Computed values

Crystal  Symmetry  System  Method  Remark  Volume per atom [A^3/atom]  experiment
InSr₂CaO  P4/mmm, #123  -  MACE-MPA-0 (machine-learned potential)  -  26.9  -
K₃TeH  Pm3̄m, #221  -  r²SCAN  -  30.4  -
Pt₇NiZr  Fmm2, #42  -  SevenNet-0 (machine-learned potential)  -  15.7  -
MnRbP₃O₉  Pnma, #62  -  r²SCAN+U  -  15.2  -
BaPt2Zn2  I4/mmm  at 3 GPa  r²SCAN  -  20.3  -
Ca2ZnSi2O7  P-421m  -  r²SCAN+rVV10  -  12.5  volume 12.80 Å³/atom (diffraction)
Pb3S2Se  I4/mmm  at 1 GPa  GGA-PBEsol  -  26.2  -
TiPtO₄  Cmmm, #65  -  r²SCAN+U  -  10.7  -
SnCr₃  Pm3̄n, #223  -  r²SCAN  -  13.4  -
lithium hexafluorosilicate  P3̄1m, #162  -  GGA-PBEsol  -  9.2  -
HZO  Pc, #7  +1% biaxial strain in the (001) plane  PET-OMat-S+D3(BJ) (machine-learned potential)  -  11.4  -
Cr₄N  Cmmm, #65  at 7.5 GPa  WC  -  10.0  -
RhSbS3  Pnma  -  r²SCAN  -  20.1  -
Au₅Mn  P4/mmm, #123  -  r²SCAN  -  17.2  -
Sn₅C₄Si₃  P3m1, #156  -  r²SCAN  -  17.8  -
rock-salt yttrium phosphide  -  -  r²SCAN  -  22.9  volume 22.57 Å³/atom (diffraction)
BiPt₁₀La  Pmmm, #47  -  r²SCAN  -  18.5  -
ferric oxide  Cmc2₁, #36  -  r²SCAN+U  -  15.9  Fe2O3 (R-3c): volume 10.06 Å³/atom (diffraction)
α-Tl2TeO3  Pban  -  r²SCAN+rVV10  -  19.5  volume 20.07 Å³/atom (diffraction)
NbTaZr₄Si₄  P4/m, #83  -  r²SCAN  -  17.7  -
InAu₁₂Cu₃  P4/mmm, #123  -  r²SCAN  -  16.7  -
Pd₆Ba₂SbP  R3̄m, #166  -  r²SCAN  -  22.2  -
gamma-Ta₂Ba₄O₉  P6₃/m, #176  +1.2% uniaxial strain along [1-100]  GGA-PBEsol  -  17.4  unstrained Ta2Ba4O9 (P63/m): volume 17.83 Å³/atom (diffraction)
zirconium nitride fluoride  R3̄m, #166  -  r²SCAN  -  11.8  -
AuFrBr₂Cl  I4/mmm, #139  -  r²SCAN+rVV10  -  32.5  -
Pt₄SiGe₃  Pmm2, #25  -  SevenNet-l3i5 (machine-learned potential)  doubtful: it relaxed to a cell whose proportions differ from the given one's by over 8%  20.9  -
ZnZr₂P  P2₁/m, #11  -  r²SCAN  -  17.6  -
Mn₂CdTl₃Cl₉  P3̄m1, #164  -  r²SCAN+U+rVV10  -  25.6  -
AgPd₂  I4/mmm, #139  -  r²SCAN  -  15.6  -
Sn₃InMgCs₃  Pnma, #62  -  r²SCAN  -  46.5  -
Ba2MnTeO6  Fm-3m  -  GGA-PBEsol  not the ground state  13.6  volume 13.91 Å³/atom (diffraction)
Sc₅La₃O₁₂  Ia3̄d, #230  -  HSE  -  14.2  -